Calculated properties

We ran DFT (r2SCAN) on LaY6Sc (space group #123) and found that its C11 is 51.3 GPa, its C12 is 25.8 GPa, its C13 is 31.1 GPa, its C33 is 55.8 GPa, its C44 is 37.5 GPa and its C66 is 32.5 GPa.

When a randomly mixed alloy of CdxFe1−xSe (x = 0.938) (space group #186) is calculated with r2SCAN+rVV10, the mean magnitude of ms(Fe) inside atomic spheres is 3.37 Bohr magnetons.

We ran DFT (r2SCAN) on Sr6PuO8 (space group Fm-3m) and found that its V/N is 18.0 Å^3/atom.

When La_Al in melt-quenched amorphous Al2SiO5 (mean over sites) is calculated with DFT (r2SCAN) (remark: the same calculation in HSE06 failed its lab check; a learned potential made the glass), the (0/+1) thermodynamic transition level above the valence band edge is -0.14 eV and the (-1/0) thermodynamic transition level above the valence band edge is 4.49 eV.

We ran DFT (r2SCAN) on a (0001)-oriented film of VCo3 (about 14 Å thick, with Ni for the outermost Co) and found that its work function is 5.25 eV.

When SbH2Cl6 (space group #15) is calculated with r2SCAN+rVV10, the electron DOS effective mass is 13 m_0, the electron effective density of states (Nc) at 300 K is 1.1e+21 cm^-3, the CB1–CB2 separation within the CBM spin channel is 0.00 eV, the effective mass (holes) is 4.1 m_0, the mdh* is 3.1 m_0 and the Nv at 300 K is 1.3e+20 cm^-3.

When Ca2RhVO6 (space group #14) is calculated with DFT (r2SCAN), the Pugh ratio (K/G) is 2.20, the longitudinal elastic wave velocity (vl) is 7.91 km/s, the S-wave velocity VS is 4.21 km/s, the average sound velocity is 4.70 km/s, the ΘD is 631 K and the minimum lattice contribution to the thermal conductivity is 1.8 W m⁻¹ K⁻¹.

We ran DFT (LDA) on NbCuSn (space group #194) and found that its mean density of states in a window of roughly ±0.2 eV centred on EF is 0.931 states/eV per atom.

When Pd8C (space group #225) is calculated with DFT (r2SCAN), the V/N is 14.2 Å^3/atom.

We ran DFT (r2SCAN) on Li2CaGeSe4 (space group #121) and found that its EFG Vzz (Se) is 32.6 ×10²¹ V/m² and its ηQ(Se) is 0.24.

When RbAgHfTeSeS (space group #11) is calculated with r2SCAN+rVV10, the mean atoms-in-molecules (AIM) charge on Rb is 0.81 e, the mean atoms-in-molecules (AIM) charge on Ag is 0.09 e, the mean atoms-in-molecules (AIM) charge on Hf is 2.12 e, the mean atoms-in-molecules (AIM) charge on Te is -0.70 e, the mean atoms-in-molecules (AIM) charge on Se is -1.07 e and the mean atoms-in-molecules (AIM) charge on S is -1.24 e.

We ran DFT (r2SCAN) on A-type Y2O3 and found that its crystal density is 5.54 g/cm³ and its cohesive energy per atom is 7.17 eV per atom. When Y2O3 (Ia-3) is measured, the density is 5.045 g/cm³ (single crystal, 295 K) and the cohesive energy is 7.257 eV per atom (heats of formation).

We ran r2SCAN+rVV10 with HSE06 band edges on CuAlSe2(101) [I-42d]/ZnGeP2(101) [I-42d], fit 2 (remark: this method missed its lab check) and found that its VBO (film relative to the substrate) is -0.47 eV.

When SrHfO3 (space group #62) is calculated with hybrid DFT (HSE06), the calculated bandgap energy is 5.86 eV. Experimentally, SrHfO3 (Pnma) has a band gap of 6.1 eV (film, spectroscopic ellipsometry).

We ran DFT (LDA) on YbAgGe (space group #189) and found that its G_iso is 40.5 GPa, its orientation-averaged Young's modulus is 106 GPa, its orientation-averaged Poisson's ratio is 0.305, its c11 is 134 GPa, its c12 is 57.9 GPa and its c13 is 77.2 GPa. When it is measured, the C11 is 61.8 GPa (ZrNiAl type, single crystal, 4.2 K, ultrasonic phase comparison).

When RbCdBr3 (space group #62) (at 300 K) is calculated with r2SCAN+rVV10, the median mean free path (MFP) of heat-conducting phonons is 8.3 nm, the thermal-conductivity-weighted median phonon group velocity is 1.3 km/s and the median heat-carrier lifetime is 5.8 ps.